Simulation summary

| Compound | Space group | System | Functional | Remark | Result | experiment |
|---|---|---|---|---|---|---|
| Pd3Pt12Ga | P4/mmm | - | r²SCAN | - | fractional change in magnetic moment per fractional change in volume 8.50; bulk modulus under hydrostatic loading 247 GPa | - |
| Na interstitial at the abrupt Si(001)/SiO2 interface | - | sheet concentration of 0.42×10¹⁴ atoms/cm² | r²SCAN | includes band bending; an idealized interface; this method failed its lab check | electron potential energy step due to the dopant, SiO2 side minus Si side -0.93 eV | - |
| CsNpV2O8 | C2/m | - | r2SCAN shifted to the HSE06 gap | - | RI at 589 nm (along b) 1.95; refractive index at 589 nm nearly normal to the ab plane 1.95; n(589 nm) at 5° from the a axis 2.01 | - |
| zirconium cobalt phosphide Zr2Co4P3 | #189 | - | r²SCAN | - | mean atomic volume 12.7 Å3/atom | volume = 12.90 Å³/atom (diffraction) |
| strontium lanthanum silver germanide SrLaAgGe | #216 | - | r²SCAN | - | free-carrier plasma energy without interband screening 2.34 eV; energy of the lowest-lying plasmon 8.70 eV; αs (opaque sample) 47 %; fraction of daylight transmitted by a 10-nm-thick film 19 %; mean ε2 over 800–2500 nm (interband only, no Drude term) 21 | - |
| intermetallic Ti2Ir2In | #127 | neutral titanium-on-indium antisite (Ti_In), supercell size: 30 atoms | r2SCAN+SOC | - | DOS within ~0.4 eV of EF 0.584 states/eV per atom | - |
| TaGeSi | #153 | - | the Boltzmann equation for a metal (r2SCAN, scaled by Ziman's formula, with PBEsol's spin-orbit correction) | - | phonon contribution to the resistivity at 77 K from Ziman's formula with the r2SCAN functional and any spin-orbit coupling (SOC) correction 6.28 μΩ cm | - |
| SrFeTeO6 | C2 | - | r2SCAN+U | - | elastic stiffness C11 216 GPa; elastic stiffness C12 93.6 GPa; elastic stiffness C13 54.0 GPa; elastic stiffness C22 215 GPa; elastic stiffness C23 55.0 GPa; elastic stiffness C33 115 GPa | - |
| intermetallic NbWMo14 | #123 | - | r²SCAN | - | ε2 at 0.5 eV excluding the intraband (Drude) term 32; ε2 at 0.75 eV excluding the intraband (Drude) term 23; ε2 at 1 eV excluding the intraband (Drude) term 23; ε2 at 1.25 eV excluding the intraband (Drude) term 22; ε2 at 1.5 eV excluding the intraband (Drude) term 27; ε2 at 2 eV excluding the intraband (Drude) term 30 | - |
| SrCa2YbSb2O | I4mm | - | r2SCAN+rVV10 | - | DOS(EF) 0.10 per eV per atom | - |
| lithium beryllium antimonide LiBeSb | #186 | - | r2SCAN+SOC | The undoped crystal's own electrons and holes change the coefficient by 10 μV/K or more up to 10¹⁸ per cm³ at 900 K, and the second set's often at heavier doping and lower temperature too. Those values hang on the gap, and on giving electrons and holes the same relaxation time. r2SCAN usually makes a gap too narrow. HSE06 gives these bands a gap of 1.12 eV | conductivity-to-relaxation-time ratio (undoped, a direction, 600 K) 0.00087 ×10¹⁸ per Ω m s; conductivity-to-relaxation-time ratio (undoped, a direction, 900 K) 0.037 ×10¹⁸ per Ω m s; c-axis electrical conductivity per relaxation time σ/τ of the undoped material at 600 K 0.00083 ×10¹⁸ per Ω m s; c-axis electrical conductivity per relaxation time σ/τ of the undoped material at 900 K 0.030 ×10¹⁸ per Ω m s | - |
| Y4AsSe3 | #65 | - | r²SCAN | - | average QTAIM atomic volume of Y 16.1 Å³; average QTAIM atomic volume of As 32.8 Å³; average QTAIM atomic volume of Se 32.1 Å³ | - |
| scandium cobalt antimonide Sc4CoSb | #15 | - | r²SCAN | - | Co spin moment magnitude (with SOC) 0.24 Bohr magnetons; total spin magnetic moment with spin-orbit coupling 0.35 μB per formula unit | - |
| strontium silver bismuth sulfide Sr2AgBiS4 | #10 | - | r2SCAN+rVV10 | - | shortest Bi–S distance 2.82 angstrom; shortest Ag–S distance 2.87 angstrom; shortest Sr–S distance 2.94 angstrom | - |
| NaSeF5 | #62 | - | r²SCAN | - | electron effective mass 7.90 m_e | - |
| C11H9CdN7O4 | #2 | - | r2SCAN+rVV10 | - | electron effective mass 6.30 m_e | - |
| intermetallic PdAgAu (116) | #141 | - | r²SCAN | - | electron work function 4.92 eV | - |
| intermetallic FePt2Au | #166 | - | r²SCAN | - | worst-axis ρ0λ 22.3 ×10⁻¹⁶ Ω m² | - |
| Nb9O21(PO4) | I-4 | interstitial Li | r2SCAN with HSE06 band edges | further charges may be stable; By its imaginary polar vibration the perfect crystal would distort at 0 K, and these numbers are for the undistorted form | number of singly occupied orbitals in the +1 charge state 0.00; number of singly occupied orbitals in the 0 charge state 1 | - |
| potassium indium bromide K3InBr4 | #139 | (001)-plane biaxial strain: +2.4% | r²SCAN | - | lowest optical-branch frequency at the BZ center (negative for an imaginary mode) -31.83 1/cm; average electronic part of the relative permittivity 3.087; direction-averaged n(0) 1.757 | - |
| Ta5Co | C2/m | - | PET-OMat-S (machine-learned potential) | - | modulus of rigidity (Hill average) 53.69 GPa; modulus of elasticity (Hill average) 147.5 GPa; Poisson's ratio (Hill) 0.374; polycrystalline longitudinal elastic wave velocity vl 4.121 km/s; speed of sound (shear waves, polycrystal) 1.849 km/s; Debye temperature from elastic constants 241.6 K | - |
| intermetallic ZrNiAl | #189 | - | r²SCAN | has imaginary modes | most imaginary phonon frequency -34 1/cm; phonon cutoff frequency 368 1/cm | - |
| Ti2Cr2GaC3 | P63/mmc | (10-12) surface | r²SCAN | - | electron work function 4.02 eV | - |
| LaSnBO5 (01-11) | #144 | - | r²SCAN | may be polar | γ_surf 1.10 J/m2 | - |